Compound  Symmetry  System  Theory  Remark  Result  observed
monoclinic TiTaF  Cm  -  r2SCAN+rVV10  -  exfoliation energy 22.5 meV/Å^2; E$_{exf}$ 28 meV/atom; single-layer electronic density of states at the Fermi energy 0.74 per eV per atom; Φ$_{monolayer}$ 4.73 eV; monolayer thickness between outermost atomic centers 9.47 angstrom  -
cubic Ti$_4$CN$_3$  Pm$\bar{3}$m  neutral missing N atom, nitrogen chemical potential at its upper limit  DFT-r2SCAN  -  formation energy of the unrelaxed defect 3.55 eV; change in total magnetic moment 0.0 μ_B  -
triclinic Y$_6$OsBr$_{10}$  P$\bar{1}$  189Os Mössbauer parameters  r2SCAN+rVV10  -  Os Mössbauer isomer shift with respect to the ¹⁸⁹Ir source -3.00 mm/s  -
fcc Pt  -  -  vdW-DF-cx  -  average volume per atom 15 Å3/atom  volume 15.08 Å³/atom (diffraction)
Y5In2Te2  Cmce  -  r2SCAN+rVV10  -  fractional change in magnetic moment per fractional change in volume 0.15; B 63.7 GPa  -
monoclinic Pd$_4$AuBi$_2$  C2/m  -  DFT-r2SCAN  -  average volume per atom 19 Å3/atom  -
monoclinic GaNbO$_4$  C2/m  -  mBEEF  -  theoretical band gap 4.0 eV  -
h-BN-type ZnO  -  -  DFT-r2SCAN  -  second-order elastic constant C$_{11}$ 232 GPa; second-order elastic constant C$_{12}$ 168 GPa; second-order elastic constant C$_{13}$ 118 GPa; second-order elastic constant C$_{33}$ 169 GPa; second-order elastic constant C$_{44}$ 63.2 GPa  -
4H-SiC  -  K atom occupying a C lattice site, Wyckoff position 2b at (1/3, 2/3, 0.44)  DFT-HSE06  further charges may be stable  trap level E$_t$ − E$_v$ (+/2+) 1.55 eV; trap depth E$_c$ − E$_t$ (+/2+) 1.59 eV; trap level E$_t$ − E$_v$ (0/+) 2.21 eV; trap depth E$_c$ − E$_t$ (0/+) 0.93 eV; trap level E$_t$ − E$_v$ (−/0) 2.50 eV; trap depth E$_c$ − E$_t$ (−/0) 0.64 eV  -
Mn(CO3)(SO4)  P21/m  -  r2SCAN+U+rVV10  -  formation energy relative to the convex hull 111 meV/atom; volumetric mass density 2.97 g/cm^3  -
cubic K$_2$LiUBr$_6$  Fm$\bar{3}$m  -  r2SCAN+U  -  formation energy relative to the convex hull 82 meV/atom; volumetric mass density 3.85 g/cm^3  -
trigonal Ba$_3$Ru$_2$ZnO$_9$  P$\bar{3}$m1  -  DFT-PBEsol  -  near-Fermi-level density of states (DOS, window half-width ≈ 0.4 eV) 0.597 states/eV per atom  -
cubic Pd$_3$ScS$_4$  Pm$\bar{3}$n  -  DFT-r2SCAN  -  ε′(633 nm) 13; absorptive part ε$_2$ of the complex permittivity for 633 nm light 11  -
Sn4Ge7C  P3m1  -  DFT-r2SCAN  -  wavenumber of the lowest-lying optical phonon at the Brillouin zone centre (negative if imaginary) 29.05 cm⁻¹  -
Mg4Ag3Zn  R-3m  -  DFT-r2SCAN  -  Ag 4d contribution to N(E$_F$) in states per eV per Ag atom 0.024; Zn 3d contribution to N(E$_F$) in states per eV per Zn atom 0.003  -
Sr5Si3  I4/mcm  -  HSE06 with spin–orbit coupling  -  equilibrium electron-hole pair density of the undoped crystal at 300 K 1e+20 cm^-3; equilibrium electron-hole pair density of the undoped crystal at 600 K 1.7e+20 cm^-3; equilibrium electron-hole pair density of the undoped crystal at 900 K 2.7e+20 cm^-3  -
orthorhombic ScHfPd$_4$Si$_2$  Amm2  -  DFT-r2SCAN  -  electron occupation of the 3p subshell per silicon atom 3.0; occupied Si 3p band center relative to the Fermi level -4.08 eV  -
rhombohedral CsNdO$_2$  R$\bar{3}$m  -  DFT-PBEsol  -  average volume per atom 19 Å3/atom  CsNdO2 (P63/mmc): volume 20.03 Å³/atom (diffraction)
monoclinic K$_2$PmBiSe$_4$  P2/m  -  DFT-HSE06  4f levels left out  theoretical direct gap E$_g$^dir 2.56 eV  -
monoclinic Sr$_2$GaGeN  P2$_1$/m  -  DFT-r2SCAN  -  wavenumber of the highest-lying longitudinal polar phonon 666 cm⁻¹  -
Sc5Ru4In  P4/mmm  -  DFT-r2SCAN  -  reflectivity at 450 nm 42 %; reflectivity at 550 nm 48 %; reflectivity at 633 nm 44 %; reflectivity at 650 nm 43 %  -
AlN  Fm-3m  at 300 K  DFT-r2SCAN  -  median phonon mean free path for heat conduction 66 nm; median phonon group velocity (heat-carrying modes) 8.0 km/s; median lifetime of the phonons responsible for heat conduction 7.4 ps  -
bismuthinite (Bi$_2$S$_3$)  Pnma  -  r2SCAN+rVV10  -  second-order elastic constant C$_{11}$ 43.3 GPa; second-order elastic constant C$_{12}$ 22.8 GPa; second-order elastic constant C$_{13}$ 18.9 GPa; second-order elastic constant C$_{22}$ 94.3 GPa; second-order elastic constant C$_{23}$ 28.7 GPa; second-order elastic constant C$_{33}$ 68.7 GPa  -
cubic Ag$_3$NbSe$_4$  P$\bar{4}$3m  -  DFT-r2SCAN  signs depend on the cell's orientation  second-harmonic generation coefficient d14 -3.98 pm/V  -
hexagonal MnIr$_3$  P6$_3$/mmc  -  DFT-r2SCAN  -  Mn 3d contribution to N(E$_F$) in states per eV per Mn atom 0.69; Ir 5d contribution to N(E$_F$) in states per eV per Ir atom 0.94  -
orthorhombic FeAl$_2$O$_4$  Imma  -  r2SCAN+U shifted to the HSE06 gap  -  direct absorption onset at α = 1 μm⁻¹ 4.44 eV; theoretical blueshift of the absorption onset from the bandgap 1.28 eV; direct absorption onset at α = 10 μm⁻¹ 6.08 eV; linear absorption coefficient (direct transitions, 589 nm) 0.00 per μm; ideal solar cell efficiency for a 0.5 μm thick absorber with direct absorption only 0.1 %  -
tetragonal Hf$_3$Si$_2$(100)/cubic SrO(100) junction  -  -  r2SCAN+rVV10  -  minimum distance across the interface d$_{min}$ 2.01 angstrom; interfacial dipole 2.35 eV  -
LaLuCu2O2Se2  P4mm  -0.8% uniaxial strain along [100]  DFT-r2SCAN  -  theoretical direct gap E$_g$,dir 1.482 eV  -
orthorhombic Cs$_2$CdZnP$_2$  Ibam  -  DFT-HSE06  -  theoretical band gap 0.9 eV  -
tetragonal Ir$_2$GeSi  P4/nmm  -  DFT (LDA)  -  average volume per atom 14 Å3/atom  -
triclinic MnGe$_3$Cl$_8$  P1  -  DFT-HSE06  -  theoretical direct gap E$_g$^dir 3.86 eV  -
HfPtZn4  P6/mmm  -  DFT-r2SCAN  -  ρλ along the c-axis 12.99 10⁻¹⁶ Ω m²  -